DFT results

Formula & Space group & Case & Method & Result & experiment \\
\hline
Sc3Ga4 & I4/mmm, #139 & - & r2SCAN meta-GGA & nearest neighbours (Ga–Ga) 2.61 Å; nearest neighbours (Sc–Ga) 2.84 Å & - \\
Co7Ag5Cu2 & P3m1, #156 & substitutional Ni impurity at the Co site (site 1 of 7), 14.3% Ni doping & PBEsol+DMFT & largest lasting moment of a d shell in the paramagnet 1.672 μB; largest instantaneous moment of a d shell 1.891 μB & - \\
MgFe2Ni3Sb3 & P3m1, #156 & - & r2SCAN meta-GGA & formation energy -0.20 eV/atom & - \\
Ba2Ag3InSn4 & P-4m2 & - & r2SCAN meta-GGA & states at Fermi level with spin-orbit coupling 0.42 per eV per atom & - \\
Ba2AlS4 & P21/m, #11 & - & r2SCAN+rVV10 & bulk modulus 37 GPa & - \\
WP2 & C2/m, #12 & - & r2SCAN meta-GGA & bulk modulus 199 GPa & WP2 (Cmc21): bulk modulus = 234 GPa (equation-of-state fit to compression data) \\
La2AlSb4(100) surface & P-4m2, #115 & terminated by LaSb2 over LaAlSb2 & r2SCAN+rVV10 & work function 3.84 eV & - \\
ScAl3N4 & Amm2, #38 & pressure: 2 GPa & HSE06+BSE & binding energy of the lowest direct exciton 0.300 eV; refractive index at 589 nm with excitons 2.367 & - \\
SrCa8 & I4/mmm & - & r2SCAN meta-GGA & shear modulus 8.7 GPa; Young's modulus 22.3 GPa; Poisson ratio 0.28; density 1.69 g/cm³; hydrostatic bulk modulus 17.1 GPa; universal anisotropy index 3.1 & - \\
SnGeTe2 & P21/m, #11 & - & r2SCAN+rVV10 & mean surface energy of the equilibrium shape 0.31 J/m²; share of the equilibrium shape on its main form of face 31 %; flatness of the equilibrium shape 1.48; elongation of the equilibrium shape 1.15; sphericity of the equilibrium shape 0.90; formation energy of a 5 nm particle -0.049 eV per atom & - \\
Ba2HfS4 & I4/mmm & - & HSE06 with spin-orbit coupling where it matters, at 300 K & density-of-states mass of the holes in HSE06 2.12 mₑ; density-of-states mass of the electrons in HSE06 0.90 mₑ & - \\
CsTlBeF4 & P21/m & - & r2SCAN meta-GGA & nearest neighbours (Be–F) 1.55 Å; nearest neighbours (Tl–F) 2.65 Å; nearest neighbours (Cs–F) 3.06 Å & - \\
CoNi4Al5 & P3m1 & -1.2% biaxial strain in the (0001) plane & r2SCAN meta-GGA & net magnetic moment 0.20 μB/atom & - \\
Ag2F5 & P-1, #2 & at 300 kelvin & r2SCAN meta-GGA & frequency below which heat is carried in 100 nm grains (50%) 45 cm-1; frequency below which heat is carried in 100 nm grains (90%) 448 cm-1 & - \\
MgGa2F6 & C2/c, #15 & - & r2SCAN meta-GGA & electrons per atom (filled shells, Ga 4s) 0.8; band centre from the valence band top (filled shells, Ga 4s) -4.44 eV; electrons per atom (filled shells, Ga 4p) 0.9; band centre from the valence band top (filled shells, Ga 4p) -3.16 eV; electrons per atom (filled shells, F 2p) 5.6; band centre from the valence band top (filled shells, F 2p) -3.74 eV & - \\
C13H21NO3 & P21, #4 & - & r2SCAN+rVV10 & gap slope with pressure -18.3 meV/GPa; calculated gap slope with log volume 0.19 eV; calculated least direct gap slope with log volume 0.19 eV; hydrostatic bulk modulus 10.5 GPa & - \\